When full-Heusler MgPd2Sb is calculated with r2SCAN, the ε″ (interband, 0.5 eV) is 32, the ε″ (interband, 0.75 eV) is 18, the ε″ (interband, 1 eV) is 14, the ε″ (interband, 1.25 eV) is 9.4, the ε″ (interband, 1.5 eV) is 5.0 and the ε″ (interband, 2 eV) is 12.

When the (O_i–Al_La) defect complex in hexagonal La2O3 [No. 164] is calculated with PBE0, the ε(0/+) − E_v is 1.47 eV and the ε(2−/0) − E_v is 2.38 eV.

When Cu4RuTi [No. 216] is calculated with WC, the V/N is 12 Å^3/atom.

When HgK [No. 2] is calculated with r2SCAN, the N_5d(E_F) of Hg in states/(eV·Hg atom) is 0.003.

When CeCl12Cs2Mg3 [No. 166] is calculated with HSE06, the calculated bandgap energy is 2.2 eV.

When F6LiPtRb [No. 163] is calculated with r2SCAN (remark: doubtful), the electron effective mass m* is 6.88 m_e.

We ran r2SCAN on B4DyMo [No. 55] and found that its average on-site force constant of Dy is 204 N/m, its average on-site force constant of Mo is 396 N/m and its average on-site force constant of B is 250 N/m.

When AlF6Li3 [No. 33] is calculated with r2SCAN, the C11 is 101 GPa, the C12 is 42.6 GPa, the C13 is 32.7 GPa, the C22 is 124 GPa, the C23 is 45.7 GPa and the C33 is 147 GPa.

We ran r2SCAN on Y2CuGa3 [Fmmm] and found that its ρ × λ (worst axis) is 19.4 ×10⁻¹⁶ Ω m².

We ran r2SCAN on Cr3Si [No. 223] and found that its electric field gradient V_zz at Cr is 1.49 ×10²¹ V/m², its electric field gradient asymmetry η at the chromium nucleus is 0.11, its size of the Cr NMR quadrupolar coupling C_Q is 5.42 MHz, its position of the highest-frequency peak in the chromium NQR spectrum is 2.72 MHz, its electric field gradient V_zz at Si is 0.14 ×10²¹ V/m² and its electric field gradient asymmetry η at the silicon nucleus is 0.00.

When Co5Ga2Mn [No. 139] is calculated with r2SCAN, the relative change in magnetic moment per unit volumetric strain, (dM/M)/(dV/V) is 0.47 and the modulus of hydrostatic compression is 189 GPa.

When Sm3CuSiS7 [P63] is calculated with r2SCAN (remark: 4f levels left out), the E above hull is 0.0 meV/atom and the density is 5.06 g/cm³. As measured, it has a density of 5.143 g/cm³ (hexagonal, calculated from X-ray cell).

When Ag2S3Si [No. 9] is calculated with r2SCAN, the electronic dielectric constant is 6.23, the ionic dielectric constant is 2.97, the refractive index (RI) is 2.50, the birefringence is 0.099, the optical reflectivity at photon energies below E_g is 0.183 and the clamped-ion polarisability is 19.3 Å³ per formula unit.

We ran PET-MAD-S 1.6 (machine-learned potential) on As4Ga3P2Sb3 [No. 156] (remark: doubtful: it relaxed to a cell whose proportions differ from the given one's by over 8%) and found that its V/N is 28 Å^3/atom.

When IrSn2 [P42/mnm] is calculated with PBEsol, the formation energy is -0.2 eV/atom.

We ran HSE06+D3 on Kr [No. 229] and found that its calculated minimum direct band gap is 8.642 eV and its E − E_hcp is 3.82 meV/atom. Experiment gives Kr (solid, Fm-3m) a band gap of 11.61 eV.

We ran r2SCAN+rVV10, against HSE06's band edges on the H_i defect in ordered In0.5Al0.5Te [No. 186] (remark: relaxed again to a c axis 7% shorter than its try's) and found that its donor CTL below the CB minimum is 1.00 eV, its acceptor ionisation energy (E_A − E_V) is 0.27 eV, its depth of the defect's deepest level from the nearer band edge is 0.27 eV and its formation energy of H_i⁺ at the VBM is 1.04 eV.

When orthorhombic Bi2O9SrTa2 [No. 36] is calculated with r2SCAN, the V/N is 14 Å^3/atom. Experiment gives Bi2O9SrTa2 (Cmc21) a volume of 13.63 Å³/atom (diffraction).

We ran r2SCAN + SOC on n-type conduction in Cu2S4SnZn [No. 112] (remark: The undoped crystal's own electrons and holes change the coefficient by 10 μV/K or more up to 10¹⁸ per cm³ at 600 K and up to 10¹⁹ at 900 K, and the second set's often at heavier doping and lower temperature too. Those values hang on the gap, and on giving electrons and holes the same relaxation time. r2SCAN usually makes a gap too narrow. HSE06 gives these bands a gap of 1.28 eV) and found that its S (600 K, doping 1e+18 cm⁻³) is -312 μV/K, its S (600 K, doping 1e+19 cm⁻³) is -162 μV/K and its S (600 K, doping 1e+20 cm⁻³) is -88 μV/K.

When CClFY2 [No. 156] is calculated with r2SCAN+rVV10, the number of electrons in occupied 4d states per Y atom is 1.6, the VBM-referenced center of mass of the occupied Y 4d partial DOS is -2.54 eV, the number of electrons in occupied 2p states per C atom is 3.5, the VBM-referenced center of mass of the occupied C 2p partial DOS is -0.61 eV, the number of electrons in occupied 3p states per Cl atom is 5.4 and the VBM-referenced center of mass of the occupied Cl 3p partial DOS is -4.30 eV.

When the Ta_Ti defect in 1T-Te2Ti [No. 164] (1 in 9) is calculated with HSE06+D3(BJ), the DOS near E_F (about ±0.4 eV) is 0.338 states/eV per atom.

We ran r2SCAN on Ga2Ti3V [No. 65] and found that its μ_V is 1.55 μB.

We ran r2SCAN on BaNb2O8Zr [No. 164] and found that its energy separation ΔE to the next valence band is 0.03 eV.

When AsHf4Si3Te4 [No. 111] is calculated with PBEsol, the room-temperature resistivity is 18 μΩ·cm.

We ran r2SCAN+rVV10 on Ni2TiTe3 [P21/m] and found that its Ni-projected spin moment magnitude from a calculation with spin-orbit coupling is 0.27 μB.

When CuGa2 [No. 225] is calculated with r2SCAN, the formation energy is -0.1 eV/atom.

When As2FeMn2 [No. 72] is calculated with r2SCAN, the bare plasma frequency ω_pl is 1.76 eV, the root mean square (RMS) electron velocity on the Fermi surface is 3.09 ×10⁵ m/s, the resistivity–mean free path product (ρλ) is 56.0 ×10⁻¹⁶ Ω m², the smallest intraband plasma frequency is 1.45 eV, the maximum plasma frequency is 2.18 eV and the ρ_0λ along the best axis is 46.6 ×10⁻¹⁶ Ω m².

When AuPd5Sn3 [No. 193] is calculated with r2SCAN, the number of electrons in occupied 4d states per Pd atom is 9.4, the Pd 4d-band center vs. E_F (occupied states) is -3.22 eV, the number of electrons in occupied 5d states per Au atom is 9.7, the Au 5d-band center vs. E_F (occupied states) is -4.60 eV, the number of electrons in occupied 5s states per Sn atom is 1.4 and the Sn 5s-band center vs. E_F (occupied states) is -8.16 eV.

We ran r2SCAN with hybrid band edges on amorphous Y0.7La0.3O1.5 on GaN (remark: a learned potential made the glass) and found that its ΔE_v (semiconductor relative to the insulator) is 0.744 eV.

We ran r2SCAN + SOC on MnSc2Si3 [No. 194] and found that its magnetic anisotropy constant K is -0.30 MJ/m³, its magneto-crystalline anisotropy energy E_MCA is -0.17 meV per magnetic atom and its spin magnetization is 0.09 T.

We ran r2SCAN+rVV10 on O9Tc2V [No. 36] and found that its average QTAIM charge of V is 2.18 e, its average QTAIM charge of Tc is 2.63 e and its average QTAIM charge of O is -0.83 e.

When BaTe4Y2 [No. 62] is calculated with r2SCAN+rVV10 and r2SCAN, the frequency ω of the strongest infrared-active mode is 130 cm^-1, the intensity of the strongest IR band is 385 km/mol, the combined IR intensity of all vibrational modes is 1800 km/mol and the highest polar longitudinal optical phonon frequency is 202 cm^-1.